First-principles data

Fe2Co2PtNi in P4/mmm was studied in GGA-PBEsol, where its volume equals 11.7 Å³/atom.

the lanthanum manganese ruthenium silicide La$_{4}$Mn$_{3}$RuSi$_{4}$ in No. 115 was studied in r²SCAN, where its plasma frequency equals 1.60 eV, its rms Fermi velocity equals 2.04 ×10⁵ m/s, its resistivity times mean free path equals 43.4 ×10⁻¹⁶ Ω m², its lowest plasma frequency equals 1.57 eV, its highest plasma frequency equals 1.61 eV and its resistivity times mean free path along best axis equals 41.2 ×10⁻¹⁶ Ω m².

Li4CeY3Se8 in R-3m was studied in r²SCAN, where its nearest neighbours (Li–Se) equals 2.81 Å, its nearest neighbours (Y–Se) equals 2.87 Å and its nearest neighbours (Ce–Se) equals 2.94 Å.

Ga$_{2}$ZnLiNaTe$_{5}$ in No. 19 was studied in r²SCAN+rVV10, where its shear modulus equals 19 GPa and its Young's modulus equals 48 GPa.

Within r²SCAN, the (10$\bar{1}$0) surface plane of TaRu$_{3}$ intermetallic in No. 187 (TaRu termination above 2 Ru and, on the other side, 2 Ru termination above TaRu) is found to have a mean surface energy of 2.54 J/m² and a mean tensile surface stress averaged over directions of 3.9 N/m.

Within r²SCAN+U, Co$_{7}$HgSr$_{16}$Te$_{8}$O$_{48}$ in No. 2 is found to have a formation energy of -2.21 eV/atom.

Sc$_{4}$AgCd$_{3}$ intermetallic in No. 123 was studied in r²SCAN, where its bulk modulus equals 77 GPa.

La$_{5}$Cu$_{4}$Zn intermetallic in No. 123 was studied in r²SCAN, where its wavelength (dip in reflectance) equals 570 nm and its reflectance (dip in reflectance) equals 53 %.

Within r²SCAN+rVV10, Sn$_{2}$Cd$_{2}$AsP$_{3}$ in No. 5 is found to have a mean phonon frequency (Cd) of 99 cm-1, a mean phonon frequency (Sn) of 135 cm-1, a mean phonon frequency (As) of 173 cm-1 and a mean phonon frequency (P) of 284 cm-1.

GaIn$_{4}$P$_{4}$As in No. 119 was studied in LDA, where its lowest optical phonon at the zone centre (negative if imaginary) equals 46.31 cm⁻¹.

As measured, AgAl (R-3m) has a volume of 17.18 Å³/atom (diffraction). AgAl intermetallic in No. 62 was studied in vdW-DF, where its volume equals 18.9 Å³/atom.

Within r²SCAN, the calcium indium silicide Ca$_{3}$In$_{2}$Si$_{4}$ in No. 12 is found to have an elastic constant (C44) of 22.5 GPa, an elastic constant (C55) of 30.9 GPa, an elastic constant (C66) of 37.9 GPa, an elastic constant (C15) of 1.8 GPa, an elastic constant (C25) of -9.0 GPa and an elastic constant (C35) of -2.0 GPa.

Within r²SCAN, TaW$_{6}$Mo$_{5}$ intermetallic in No. 71 is found to have a reflectance (450 nm) of 55 %, a reflectance (550 nm) of 56 %, a reflectance (633 nm) of 58 % and a reflectance (650 nm) of 58 %.

Within r²SCAN+rVV10 with HSE06 band edges, a Te monovacancy in Cd$_{4}$Te$_{2}$SeS in No. 121 (remark: further charges may be stable) is found to have a transition level above valence band (+2/0) of 0.73 eV and a transition level below conduction band (+2/0) of 0.65 eV.

ScMnCu$_{4}$Ga$_{2}$ intermetallic in No. 123 was studied in r²SCAN, where its elastic constant (C11) equals 214 GPa, its elastic constant (C12) equals 42.8 GPa, its elastic constant (C13) equals 107 GPa, its elastic constant (C33) equals 146 GPa, its elastic constant (C44) equals 79.6 GPa and its elastic constant (C66) equals 19.4 GPa.

Hf2MnZn6 in P-3m1 was studied in r²SCAN + SOC, where its orbital moments (spins along a, Hf) equals 0.002 μB.

BaNi5P2 in Immm was studied in r²SCAN, where its states at the Fermi level per eV per atom of its element (Ba 5d) equals 0.38, its states at the Fermi level per eV per atom of its element (Ni 3d) equals 0.77 and its states at the Fermi level per eV per atom of its element (P 3p) equals 0.47.

Na$_{2}$KSbSe$_{3}$S in No. 8 was studied in PET-MAD-S 1.6 (machine-learned potential), where its volume equals 28.0 Å³/atom.

Within HSE, AcGaS3 in C2/m is found to have a calculated least direct gap of 2.82 eV, a calculated band gap with spin-orbit coupling of 2.73 eV and a calculated least direct gap with spin-orbit coupling of 2.73 eV.

the interface between Mo$_{3}$Ga and amorphous SiO$_{2}$ was studied in r²SCAN (remark: a learned potential made the glass), where its effective work function equals 4.138 eV, its work function of the parted electrode equals 4.279 eV and its unrelaxed work of separation equals 0.603 J/m².

Within r²SCAN, the (001) surface of HgZn4Ga16Ge3As24 in P2 is found to have an adsorption energy of H by r2SCAN of -0.65 eV, an adsorption energy of O by r2SCAN of 0.82 eV and an adsorption energy of H less that of O by r2SCAN of -1.47 eV.

the copper indium aluminum sulfide CuInAl$_{4}$S$_{8}$ in No. 160 was studied in HSE, where its calculated band gap equals 2.02 eV.

Ga$_{2}$SiTe in No. 122 (uniaxially strained by -1% along [001]) was studied in PBEsol+D3, where its energy relative to the unstrained cell equals 0.500 meV/atom and its uniaxial stress, positive in tension equals -0.611 GPa.

Within r²SCAN, the neodymium cobalt silicide NdCoSi in No. 129 (remark: 4f moments left out) is found to have a largest atomic moment of 0.87 μB, a magnetisation of 0.00 T, a size of the spin polarisation at Fermi level of 0.00 % and a lead of parallel spins over the best other order of -11 meV per magnetic atom.